- PbC4O4 (space group I4/mcm, no. 140): r2SCAN+rVV10 (remark: without LO-TO splitting) highest Γ-point phonon frequency 1809 cm^-1
- LuNbN2 (space group P63/mmc): r2SCAN meta-GGA (remark: without LO-TO splitting) highest Γ-point phonon frequency 673 cm^-1
- LiPbF3 (space group Pm-3m, no. 221), on the lattice of LiBaF3: DFT (PBEsol) (remark: without LO-TO splitting) highest Γ-point phonon frequency 381 cm^-1
- Cs4BaI6 (space group Immm): r2SCAN+rVV10 (remark: without LO-TO splitting) highest Γ-point phonon frequency 89 cm^-1
- InGa3O6 (space group Cm, no. 8): r2SCAN+rVV10 (remark: without LO-TO splitting) highest Γ-point phonon frequency 745 cm^-1
- hcp Lu: DFT (PBEsol) (remark: without LO-TO splitting) highest Γ-point phonon frequency 127 cm^-1
- diamond cubic Si (space group Fd-3m): DFT (PBEsol) (remark: without LO-TO splitting) highest Γ-point phonon frequency 508 cm^-1; vs expt.: highest zone-centre phonon 520 cm⁻¹ (Raman scattering)
- AuAg2Sn (space group P-6m2, no. 187): DFT (PBEsol) (remark: without LO-TO splitting) highest Γ-point phonon frequency 158 cm^-1
- Ir2CuAl (space group P4/mmm, no. 123): DFT (PBEsol) (remark: without LO-TO splitting) highest Γ-point phonon frequency 323 cm^-1
- Nb4Al2CN (space group P-3m1, no. 164): PET-MAD-S 1.6 (machine-learned potential) (remark: without LO-TO splitting) highest Γ-point phonon frequency 629 cm^-1
- WMoNSi (space group Pmm2, no. 25): DFT (PBEsol) (remark: without LO-TO splitting) highest Γ-point phonon frequency 536 cm^-1
- AlSb: vdW-DF-C09 (remark: without LO-TO splitting) highest Γ-point phonon frequency 319 cm^-1; vs expt.: highest zone-centre phonon 319 cm⁻¹ (infrared reststrahlen reflectivity)
- W7Ta (space group Pm-3, no. 200): EAM (force field) (remark: without LO-TO splitting) highest Γ-point phonon frequency 282 cm^-1
- alpha-Ti (space group P63/mmc): PET-MAD-S 1.6 (machine-learned potential) (remark: without LO-TO splitting) highest Γ-point phonon frequency 191 cm^-1
- rock-salt NaBr, at 4 GPa: PET-OMAD-S (machine-learned potential) (remark: without LO-TO splitting) highest Γ-point phonon frequency 185 cm^-1; vs expt.: NaBr (Fm-3m): highest zone-centre phonon 135 cm⁻¹ (film, far-infrared transmission)
- B1 CsF: DFT (PBEsol) (remark: without LO-TO splitting) highest Γ-point phonon frequency 119 cm^-1; vs expt.: CsF (Fm-3m): highest zone-centre phonon 127 cm⁻¹ (film, far-infrared transmission)
- ThCr2Si2-type LaCo2Si2: PET-OMAD-S (machine-learned potential) (remark: without LO-TO splitting) highest Γ-point phonon frequency 391 cm^-1
- WNb2CN2 (space group P-6m2, no. 187): SevenNet-l3i5 (machine-learned potential) (remark: without LO-TO splitting) highest Γ-point phonon frequency 584 cm^-1
- LiGa2 (space group Fm-3m, no. 225): PW91 (remark: without LO-TO splitting) highest Γ-point phonon frequency 368 cm^-1
- KLiPdAs2 (space group Cmcm, no. 63): r2SCAN+rVV10 (remark: without LO-TO splitting) highest Γ-point phonon frequency 304 cm^-1
- HfSiC2 (space group P-4m2): PET-MAD-S 1.6 (machine-learned potential) (remark: without LO-TO splitting) highest Γ-point phonon frequency 749 cm^-1
- Sr2ZnP2 (space group I4/mmm, no. 139): DFT (PBEsol) (remark: without LO-TO splitting) highest Γ-point phonon frequency 414 cm^-1
- Pb2SeTe (space group P-4m2, no. 115): DFT (PBE) (remark: without LO-TO splitting) highest Γ-point phonon frequency 118 cm^-1
- fcc NbH2, +2.4% uniaxial strain along [001], other dimensions held: DFT (PBEsol) (remark: without LO-TO splitting) highest Γ-point phonon frequency 1263 cm^-1